DFT results

VMnCAs (P-3m1) / r²SCAN / number of electrons in occupied 4s states per As atom: 1.7 / As 4s-band center vs. EF (occupied states): -11.85 eV / number of electrons in occupied 4p states per As atom: 3.7 / As 4p-band center vs. EF (occupied states): -4.21 eV
ThFeAsN (P4/nmm), temperature: 600 K / r²SCAN / median group velocity of heat-carrying phonons along the direction of highest thermal conductivity: 1.8 km s⁻¹ / median τ of heat-carrying phonons along the κ_max direction: 9.7 ps
LaTa3O9 (C2/m), Cl_O, Wyckoff 4i, x = 0.32, y = 0, z = 0.0, growth conditions giving the defect its lowest formation energy / r2SCAN with HSE06 band edges / ΔHf (EF = E_VBM + Eg/2): -0.16 eV
AlGeTe3 (R-3) / HSE / calculated VBM–CBM gap: 1.79 eV
Sc5Al2Sn (I4/mcm) / r²SCAN / intensity reflection coefficient at 450 nm: 44 % / intensity reflection coefficient at 550 nm: 45 % / intensity reflection coefficient at 633 nm: 50 % / intensity reflection coefficient at 650 nm: 52 %
Ni6Zn2Al (P-62m) / r²SCAN / imaginary part of the interband dielectric function at 0.5 eV: 84 / imaginary part of the interband dielectric function at 0.75 eV: 70 / imaginary part of the interband dielectric function at 1 eV: 41 / imaginary part of the interband dielectric function at 1.25 eV: 28 / imaginary part of the interband dielectric function at 1.5 eV: 21 / imaginary part of the interband dielectric function at 2 eV: 15
Cs2RaP2O6 (R-3m) / r²SCAN / EFG Vzz (P): -0.65 ×10²¹ V/m² / electric field gradient asymmetry η at the phosphorus nucleus: 0.00 / EFG Vzz (O): 7.20 ×10²¹ V/m² / electric field gradient asymmetry η at the oxygen nucleus: 0.25 / magnitude of the O quadrupole coupling constant: 4.46 MHz / highest pure quadrupole resonance frequency of oxygen: 1.32 MHz
Sr2Pd6SnB (R-3m) / r²SCAN / average Bader charge of Sr: 1.41 e / average Bader charge of Pd: -0.52 e / average Bader charge of Sn: 0.14 e / average Bader charge of B: 0.16 e
Sr3TeSe2 (Immm), electrons in the conduction band / HSE06 + spin-orbit coupling / thermopower at 900 K for a doping level of 1e+18 cm⁻³: -626 μV K⁻¹ / thermopower at 900 K for a doping level of 1e+19 cm⁻³: -428 μV K⁻¹ / thermopower at 900 K for a doping level of 1e+20 cm⁻³: -235 μV K⁻¹ / thermopower at 900 K for a doping level of 1e+21 cm⁻³: -82 μV K⁻¹
β-PbO2 (P42/mnm), +1.5% biaxial strain in the (110) plane, other dimensions held / PET-MAD-S 1.6+D3(BJ) (machine-learned potential) (remark: without LO-TO splitting) / highest optical phonon frequency at Γ: 617 cm-1 [observed: unstrained PbO2 (P42/mnm): highest zone-centre phonon 653 cm⁻¹ (Raman)]
CsRb2Au3As2 (R-3m) / PBEsol+D3 (remark: doubtful) / me*: 0.35 m_e
AgAl2OCl5 (Pbca) / r²SCAN / EFG Vzz (Ag): 2.92 ×10²¹ V/m² / electric field gradient asymmetry η at the silver nucleus: 0.64 / EFG Vzz (O): -5.04 ×10²¹ V/m² / electric field gradient asymmetry η at the oxygen nucleus: 0.08 / magnitude of the O quadrupole coupling constant: 3.12 MHz / highest pure quadrupole resonance frequency of oxygen: 0.935 MHz
Ga4PAs2Sb (Amm2) / vdW-DF3-opt1 (remark: doubtful: the k-points may have missed a band edge, or a crossing of bands) / calculated highest occupied to lowest unoccupied eigenvalue gap: 0.159 eV
CuTe (C2/m) / r²SCAN / EFG Vzz (Cu): 1.48 ×10²¹ V/m² / electric field gradient asymmetry η at the copper nucleus: 0.53 / magnitude of the Cu quadrupole coupling constant: 7.89 MHz / highest pure quadrupole resonance frequency of copper: 4.13 MHz / EFG Vzz (Te): 31.5 ×10²¹ V/m² / electric field gradient asymmetry η at the tellurium nucleus: 0.40
W2FeB2 (Immm) / r²SCAN / DOS(EF) (with SOC): 0.41 per eV per atom / cohesive energy per atom with spin-orbit coupling (SOC): 6.79 eV atom⁻¹
LuYO2(O2) (P3m1) / HSE / calculated smallest direct band-gap energy Eg,dir: 5.01 eV